Calculated properties

We ran r2SCAN+rVV10 on cubic copper(111) grown on hexagonal boron nitride (0001) (remark: this method failed a lab check: work of separation) and found that its interfacial work of separation is 0.51 J m⁻².
We ran LDA on Ca6SSe5 (space group C2/m) and found that its formation enthalpy is -2.2 eV per atom.
When CaLaRhCu (space group Amm2) is calculated with r²SCAN, the unscreened Drude plasma energy is 3.53 eV, the smallest principal value of unscreened ħω_p is 2.76 eV, the ħω of the lowest plasmon is 9.31 eV, the negative of the ratio of the real to the imaginary part of the permittivity at 633 nm is 0.10, the α_s (opaque sample) is 45 % and the luminous transmittance T_lum for a 10 nm thin film is 31 %.
When Hf3ZrAs4O2 (space group Amm2) is calculated with vdW-DF3-opt1, the computed band gap E_g is 0.0 eV.
We ran HSE06 on CuAsBr (space group R-3m) and found that its computed band gap E_g is 0.1 eV.
When cubic beryllium telluride (111)B/orthorhombic barium disilicate (100) is calculated with r2SCAN+rVV10 with HSE06 band edges, the valence band offset of BeTe with respect to BaSi2O5 is 3.80 eV and the conduction band offset of BeTe with respect to BaSi2O5 is -0.49 eV.
When Au7GaBi2 (space group P-4m2) is calculated with r²SCAN, the absolute value of the nuclear quadrupole coupling constant of bismuth is 145 MHz and the highest nuclear quadrupole resonance frequency of bismuth is 24.1 MHz.
We ran r2SCAN+U on Mg2VO2(BO3) (space group Pbam) and found that its effective mass of holes in the c direction is 3.6 m_e.
We ran LDA on AlB2-type YB2 (space group P6/mmm) and found that its min. optical phonon freq. at Γ (imag. as negative) is 360.7 cm-1.
When bismuth(0001)/graphite-type carbon(0001) is calculated with r2SCAN+rVV10, the interfacial distance is 3.73 Å.
We ran r²SCAN on Ca2Nb2O7 (space group Cmc21) (remark: signs depend on the cell's orientation) and found that its nonlinear optical coefficient d33 is 6.98 pm/V, its nonlinear optical coefficient d31 is 4.78 pm/V and its nonlinear optical coefficient d32 is 1.11 pm/V.
When SiGeS4 (space group I-4) is calculated with HSE06 (remark: doubtful), the hole eff. mass (directional harmonic avg.) is 1.220 m_e.
When PdSe2O5 (space group C2/c) is calculated with r2SCAN+rVV10 and r2SCAN, the average energy of the polar longitudinal-optic modes is 51 meV.
We ran r²SCAN on CsV3O6(SeO3)2 (space group P63) (at 600 K) and found that its 100 × F_cubic/F_harmonic at classical thermal displacements is 20, its % of heat-carrying phonon scattering from 4ph processes is 15 and its 100 × κ_C/(κ_P + κ_C) is 38.
We ran r2SCAN+rVV10 on La2ReO5(231) (space group I4/m) and found that its specific surface energy is 1.2 J m⁻².
We ran r²SCAN on BaYGa2 (space group P4/mmm) and found that its V_zz(Ba) is -8.53 ×10²¹ V/m², its barium electric field gradient (EFG) asymmetry parameter is 0.00, its absolute value of the nuclear quadrupole coupling constant of barium is 48.7 MHz, its highest nuclear quadrupole resonance frequency of barium is 24.3 MHz, its V_zz(Y) is 8.51 ×10²¹ V/m² and its yttrium electric field gradient (EFG) asymmetry parameter is 0.00.
When Zr2PbN (space group P63/mmc) is calculated with r²SCAN, the formation enthalpy is -1.1 eV per atom.
When an Er atom occupying a Sr lattice site (Er_Sr) in Ruddlesden-Popper Sr2TiO4 (1 in 10) is calculated with r²SCAN (remark: doubtful), the computed largest E_g near the Fermi energy is 2.056 eV. As measured, undoped Sr2TiO4 (I4/mmm) has a band gap of 3.5 eV (powder, UV-Vis against BaSO4).
We ran r²SCAN on Ti4Ir7Sn6 (space group Im-3m) and found that its mean net atomic charge of Ti from Bader analysis is 1.48 e, its mean net atomic charge of Ir from Bader analysis is -1.22 e and its mean net atomic charge of Sn from Bader analysis is 0.44 e.
We ran r²SCAN on Cr3B4 (space group Immm) and found that its phonon cut-off frequency ν_max is 945 cm-1, its average phonon frequency ⟨ω⟩ is 477 cm-1, its Debye temperature Θ_D based on the mean phonon frequency ⟨ω⟩ is 915 K, its largest gap in the phonon spectrum is 121 cm-1, its ZPVE is 88.7 meV/atom and its specific heat c_v at 298 K is 0.574 J g⁻¹ K⁻¹.
We ran r2SCAN+U on Ni5Nb(PO4)6 (space group R3) and found that its avg. Bader vol. (Ni) is 9.0 Å³, its avg. Bader vol. (Nb) is 8.9 Å³, its avg. Bader vol. (P) is 2.8 Å³ and its avg. Bader vol. (O) is 14.9 Å³.
We ran HSE06 on Nb2Sn (space group Cmmm) (on the lattice of Hf2Sn) and found that its min. optical phonon freq. at Γ (imag. as negative) is 74.83 cm-1.
We ran r²SCAN on V12FeSi3 (space group Pmmm) and found that its shear modulus of elasticity is 100 GPa and its modulus of elasticity is 257 GPa.
When CsIBr6 (space group R-3m) is calculated with r²SCAN (remark: doubtful: two programs disagree under PBEsol), the ⟨ε_∞⟩ is 5.415 and the n_avg (long-wavelength limit, mean over directions) is 2.327.